Values from experiment

LiTi2O4 (normal spinel, Fd-3m, 56 atoms per cell, powder x-ray diffraction) | measured | volume of the conventional unit cell 593.4 Å³, or 10.60 Å³ per atom
Lu2SiO5 (P21/c, Z = 4, diffraction) | measured | volume of the conventional unit cell 385.4 Å³, or 12.04 Å³ per atom
Mo (Im-3m, 2 atoms per cell, diffraction) | measured | volume of the conventional unit cell 31.18 Å³, or 15.59 Å³ per atom
Be2SiO4 (R-3, hexagonal axes, 126 atoms per cell, diffraction) | measured | volume of the conventional unit cell 1111 Å³, or 8.82 Å³ per atom
Ba2MgWO6 (Fm-3m, Z = 4, single crystal, 100 K, single-crystal X-ray diffraction) | measured | volume of the conventional unit cell 531.6 Å³, or 13.29 Å³ per atom
(NH4)2SiF6 (cubic, Fm-3m, Z = 4) | measured | volume of the conventional unit cell 592.1 Å³, or 8.71 Å³ per atom
SmAlO3 (high-temperature, LaAlO3 type, R-3c, 30 atoms per cell, high-temperature phase, hexagonal axes) | measured | volume of the conventional unit cell 320.9 Å³, or 10.70 Å³ per atom
ZnH8C6O8 (Pnma, 92 atoms per cell, 293 K, diffraction) | measured | volume of the conventional unit cell 905.5 Å³, or 9.84 Å³ per atom
DyRu2Ge2 (CeAl2Ga2 type, I4/mmm, 10 atoms per cell) | measured | volume of the conventional unit cell 175.4 Å³, or 17.54 Å³ per atom
BaS (Fm-3m, Z = 4, diffraction) | measured | volume of the conventional unit cell 260.6 Å³, or 32.58 Å³ per atom
CdIn2S4 (Fd-3m, Z = 8, powder X-ray diffraction) | measured | volume of the conventional unit cell 1279 Å³, or 22.84 Å³ per atom
Cu2MnSnS4 (stannite, I-42m, Z = 2, 300 K) | measured | volume of the conventional unit cell 323.1 Å³, or 20.19 Å³ per atom
KH4F5 (scheelite type, I41/a, Z = 4, single crystal, single-crystal X-ray diffraction) | measured | volume of the conventional unit cell 539.1 Å³, or 13.48 Å³ per atom
BH4NF4 (Pnma, 40 atoms per cell, 140 K, diffraction) | measured | volume of the conventional unit cell 376.9 Å³, or 9.42 Å³ per atom
Pd2Al3 (P-3m1, 5 atoms per cell) | measured | volume of the conventional unit cell 79.05 Å³, or 15.81 Å³ per atom
V2B3 (Cmcm, 20 atoms per cell, diffraction) | measured | volume of the conventional unit cell 168.3 Å³, or 8.41 Å³ per atom